At the DFT (r2SCAN) level, CoNiGa₃ in Imma shows a convex hull distance ΔE_hull of 34 meV per atom, a cohesion energy of 3.86 eV/atom, a DOS(EF) of 0.32 per eV per atom, a bare linear specific-heat coefficient γb of 3.75 mJ/(mol K²) and a mass density of 8.01 g/cm³. According to DFT (r2SCAN), Ca₅Pd₄Pt in P4/mmm has a convex hull distance ΔE_hull of 19 meV per atom, a cohesion energy of 3.97 eV/atom, a DOS(EF) of 0.27 per eV per atom, a bare linear specific-heat coefficient γb of 6.4 mJ/(mol K²), a mass density of 6.38 g/cm³ and a formation energy per atom including spin-orbit coupling of -0.699 eV/atom. At the r2SCAN, harmonic, at constant volume level, Rb₂Ir₂PtGe₃ in Cmcm shows a molar heat capacity at constant volume at 298 K (harmonic, r²SCAN) of 190.4 J/(mol K). According to DFT (r2SCAN), NbAl in P6̄m2 has an entropy at 298.15 K of 55.94 J/(mol K). At the r2SCAN+rVV10 level, La₆CSe₅ in C2/m shows a convex hull distance ΔE_hull of 0.0 meV per atom, a cohesion energy of 5.83 eV/atom, a DOS(EF) of 0.45 per eV per atom, a bare linear specific-heat coefficient γb of 12.8 mJ/(mol K²) and a mass density of 6.35 g/cm³. According to DFT (r2SCAN), Ca₃Sn₂O₇ in Cmc2₁ has a lattice vibrational entropy at 50 K of 11 J/(mol K), a lattice vibrational entropy at 100 K of 52 J/(mol K), a lattice vibrational entropy at 200 K of 152 J/(mol K), a lattice vibrational entropy at 298 K of 239 J/(mol K), a lattice vibrational entropy at 600 K of 422 J/(mol K) and a lattice vibrational entropy at 1000 K of 569 J/(mol K). At the r2SCAN, harmonic level, ordered Sn₀.₂₅Ge₀.₅Si₀.₂₅ in I4̄2d shows a phonon entropy at 298 K calculated with r2SCAN of 30.9 J/(mol K), a frequency of the top phonon branch at Γ at the r2SCAN level, ignoring LO-TO splitting of 391 1/cm, a wavenumber of the largest imaginary mode at the r²SCAN level (written as negative, 0 if absent) of 0 1/cm, a min ω_opt(Γ) (r2SCAN, < 0 if imaginary) of 72 1/cm, a mean phonon wavenumber at the r²SCAN level of 206 1/cm and a phonon zero-point energy computed with the r2SCAN functional of 38.3 meV per atom. At the DFT (r2SCAN) level, In₉Sn₄S₁₇ in Pbam shows a convex hull distance ΔE_hull of 40 meV per atom, a cohesion energy of 3.48 eV/atom, a DOS(EF) of 0.08 per eV per atom, a bare linear specific-heat coefficient γb of 5.4 mJ/(mol K²), a mass density of 5.07 g/cm³ and a formation energy per atom including spin-orbit coupling of -0.646 eV/atom. At the DFT (r2SCAN) level, Fe2CoRuSb8 in P2/m shows a convex hull distance ΔE_hull of 74 meV per atom, a cohesion energy of 3.44 eV/atom, a DOS(EF) of 0.13 per eV per atom, a bare linear specific-heat coefficient γb of 3.7 mJ/(mol K²), a mass density of 8.34 g/cm³ and a formation energy per atom including spin-orbit coupling of -0.042 eV/atom. At the DFT (r2SCAN) level, tolovkite (IrSbS) in P2₁3 shows a lattice vibrational entropy at 50 K of 5.7 J/(mol K), a lattice vibrational entropy at 100 K of 23.4 J/(mol K), a lattice vibrational entropy at 200 K of 58.5 J/(mol K), a lattice vibrational entropy at 298 K of 84.3 J/(mol K), a lattice vibrational entropy at 600 K of 133.8 J/(mol K) and a lattice vibrational entropy at 1000 K of 171.6 J/(mol K). At the DFT (r2SCAN) level, IrAu₄Zn₅ in P4/mmm shows a convex hull distance ΔE_hull of 12 meV per atom, a cohesion energy of 3.04 eV/atom, a DOS(EF) of 0.24 per eV per atom, a bare linear specific-heat coefficient γb of 5.6 mJ/(mol K²), a mass density of 14.3 g/cm³ and a formation energy per atom including spin-orbit coupling of -0.229 eV/atom. At the DFT (r2SCAN) level, LaY₂In₉ in P4/mmm shows a convex hull distance ΔE_hull of 2 meV per atom, a cohesion energy of 3.36 eV/atom, a DOS(EF) of 0.46 per eV per atom, a bare linear specific-heat coefficient γb of 13.0 mJ/(mol K²) and a mass density of 7.36 g/cm³. According to r2SCAN+rVV10, ZnMnCr₄Te₈ in F4̄3m has a lattice vibrational entropy at 50 K of 69 J/(mol K), a lattice vibrational entropy at 100 K of 196 J/(mol K), a lattice vibrational entropy at 200 K of 393 J/(mol K), a lattice vibrational entropy at 298 K of 522 J/(mol K), a lattice vibrational entropy at 600 K of 760 J/(mol K) and a lattice vibrational entropy at 1000 K of 938 J/(mol K). According to PBEsol+DMFT, B20-type MnGe (P = 5 GPa) has a linear specific heat coefficient γ of 23.10 mJ/(mol K²). In experiments on MnGe (P213) at ambient pressure, the Sommerfeld coefficient is 16 mJ/(mol K²). According to DFT (r2SCAN), TaV₃W₄ in Pmmm has a convex hull distance ΔE_hull of 68 meV per atom, a cohesion energy of 6.78 eV/atom, a DOS(EF) of 0.78 per eV per atom, a bare linear specific-heat coefficient γb of 14.72 mJ/(mol K²), a mass density of 14.74 g/cm³ and a formation energy per atom including spin-orbit coupling of -0.044 eV/atom. At the DFT (r2SCAN) level, Pt₅GaSb in P4/mmm shows a convex hull distance ΔE_hull of 8 meV per atom, a cohesion energy of 5.24 eV/atom, a DOS(EF) of 0.15 per eV per atom, a bare linear specific-heat coefficient γb of 2.45 mJ/(mol K²), a mass density of 16.49 g/cm³ and a formation energy per atom including spin-orbit coupling of -0.366 eV/atom.